compound  space group  system  lab value  method  remark  result
PbEu(OH)2Br2  Cm  -  -  r²SCAN  -  a-axis electron effective mass 0.45 mₑ; conduction-band effective mass along b 0.65 mₑ; conduction-band effective mass normal to the (001) plane 15 mₑ
Sr2BiCrO6  C2/m  -  -  r²SCAN+U  -  local magnetic moment on Cr 2.43 Bohr magnetons
LiAlTe2  P-3m1  -  -  r²SCAN  -  formation enthalpy -0.74 eV/atom
La2YRh4Ga3  P-4m2  -  -  r²SCAN  elastically unstable  ρ_calc 8.13 g cm⁻³
NiAl6Si2  P-62m  -  -  r²SCAN  -  Vzz at the Ni nucleus 0.38 ×10²¹ V/m²; Ni quadrupolar asymmetry parameter ηQ 0.00; magnitude of the Ni quadrupole coupling constant 1.51 MHz; highest zero-field quadrupole resonance frequency of the Ni nuclei 0.753 MHz; Vzz at the Si nucleus 0.99 ×10²¹ V/m²; Si quadrupolar asymmetry parameter ηQ 0.00
CrRuTe3  Imm2  -  -  r²SCAN+rVV10  -  formation enthalpy -0.36 eV/atom
chalcopyrite TlCuS2  I-42d  -  -  HSE06  -  calculated Eg^SOC 0.00 eV
RbGdBeF6  P2_1/m  -  -  r²SCAN  -  energy above the hull (EAH) 0.0 meV/atom; E_coh 5.39 eV/atom; ρ_calc 4.78 g cm⁻³
Ca5Sb3O  I4/mcm  -  -  HSE06  -  calculated Eg^SOC 0.00 eV
Ni2SiP  Pmmn  -  -  r²SCAN  -  absorptive part of the interband relative permittivity at 3 eV 9.8; absorptive part of the interband relative permittivity at 5 eV 13
Li2MgNpS4  P2/m  -  -  HSE06  -  calculated energy gap 2.52 eV
Ti4CN3(01-18)  R-3m  -  -  r²SCAN  -  surface energy per unit area 1.57 J/m2
MoPt2  Cmcm  -  -  r²SCAN  -  DOS at the Fermi level 0.69 per eV per atom
Mo6Co7  R-3m  external pressure of 3 GPa  Mo6Co7 (R-3m) at ambient pressure: volume = 12.90 Å³/atom (diffraction)  EAM (force field)  -  V/N 13.4 Å3/atom
NaNb4O5Cl  P4/mmm  -  -  r²SCAN  -  ρ_calc 5.29 g cm⁻³; formation energy with respect to competing phases 72 meV/atom; E_coh 6.14 eV/atom; total density of states (TDOS) at EF 0.15 per eV per atom
BNbO4  F-43m  (110) surface, 13.4 Å film  -  LDA  -  surface electron affinity 5.17 eV
AgScSe2  P2_12_12_1  -  -  r²SCAN  -  a-axis lattice thermal conductivity at 300 K (r2SCAN, phonon BTE) 0.91 W/m-K; lattice thermal cond. κ_latt ∥ b (T = 300 K, r2SCAN, Boltzmann eq.) 0.63 W/m-K; lattice thermal conductivity along the c axis at 300 K (BTE, r2SCAN) 0.85 W/m-K; r2SCAN BTE mean free path Λ50 at 50% thermal conductivity accumulation at 300 K 6.2 nm; r2SCAN-BTE orientationally averaged lattice thermal conductivity at 300 K in the isotopically pure limit 0.80 W/m-K; proportion of heat-carrying phonon scattering due to four-phonon interactions in an r2SCAN BTE calculation at 300 K 15.8 %
Pd3Ta2S8  P-3m1  -  -  rVV10  -  frequency of the lowest Γ-point optical mode (negative values denote imaginary frequencies) 67.37 1/cm
RbGaH2  Pnma  -  -  r²SCAN  -  shortest Ga–H bond length 1.65 angstrom; shortest Rb–H bond length 2.99 angstrom
ScPSe3S  P-1  scandium-site magnesium  -  r²SCAN+rVV10 with HSE06 band edges  further charges may be stable  charge-state transition level (0/−1) referenced to the VBM 0.73 eV; charge-state transition level (0/−1) under the CBM 1.27 eV
Y5Ni  C2/m  -  -  r²SCAN  -  Vzz at the Ni nucleus 3.65 ×10²¹ V/m²; Ni quadrupolar asymmetry parameter ηQ 0.40; magnitude of the Ni quadrupole coupling constant 14.3 MHz; highest zero-field quadrupole resonance frequency of the Ni nuclei 7.33 MHz
YPtAg  -  (010) film, about 14 Å thick (on the ordered crystal's own axes), with Lu for the outermost Y  -  r²SCAN  -  electron work function 2.92 eV
MgInCrO4  P4_122  -  -  r²SCAN+U  -  formation enthalpy -2.40 eV/atom
K2CoCl2F2  C2/m  -  -  r²SCAN+U  -  calculated Eg (direct) 3.62 eV
Bi3IrO7  Cmcm  -  -  r²SCAN  -  mean imaginary relative permittivity ε″ due to interband transitions in the 800–2500 nm range 8.1; ⟨σ_abs⟩/V over the 700–1350 nm band for a small sphere in H₂O 16.4 μm² per μm³; ⟨σ_abs⟩/V over the 400–700 nm band for a small sphere in H₂O 6.5 μm² per μm³
Cd2SnGeAs4  I-42m  +1.5% shear strain between [110] and [001]  -  r²SCAN  -  average nearest-neighbor distance ⟨dNN⟩ 2.529 angstrom; minimum distance from As to its nearest neighbors 2.461 angstrom; maximum first-shell As–neighbour separation r_max 2.670 angstrom
YScGe2  Pmc21  -  -  r²SCAN  -  average atomic basin volume of yttrium from Bader analysis 16.2 Å^3; average atomic basin volume of scandium from Bader analysis 13.1 Å^3; average atomic basin volume of germanium from Bader analysis 27.2 Å^3
CuIn2Se4  C2/m  -  -  r²SCAN+rVV10  -  wavelength of the dip in reflectivity 650 nm; minimum reflectance of the dip 26 %
Sr2OIF  Cmme  -  -  r²SCAN+rVV10  -  shortest Sr–O bond length 2.33 angstrom; shortest Sr–F bond length 2.49 angstrom; shortest Sr–I bond length 3.66 angstrom
Ti3GaC2  P63/mmc  -  -  r²SCAN  -  phonon free energy at 50 K 69 meV/atom; phonon free energy at 100 K 68 meV/atom; phonon free energy at 200 K 60 meV/atom; phonon free energy at 298 K 44 meV/atom; phonon free energy at 600 K -38 meV/atom; phonon free energy at 1000 K -202 meV/atom
TiFe2Ir  P4/mmm  -  -  r²SCAN  -  Ti-projected spin moment magnitude from a calculation with spin-orbit coupling 0.56 Bohr magnetons; Fe-projected spin moment magnitude from a calculation with spin-orbit coupling 2.77 Bohr magnetons; Ir-projected spin moment magnitude from a calculation with spin-orbit coupling 0.29 Bohr magnetons; net μ_spin (SOC) 4.84 μB per formula unit
HfTi/a-HfSiO4 gate stack  -  -  -  r²SCAN with HSE06 band edges  a learned potential made the glass; doubtful  Schottky barrier height for holes 4.743 eV